{"formula": "perovskite KMgF3", "xc": "HSE06+D3", "elastic constant C33 [GPa]": 152, "elastic constant C44 [GPa]": 51.0, "elastic constant C66 [GPa]": 51.0, "measured": "C44 49.83 GPa"}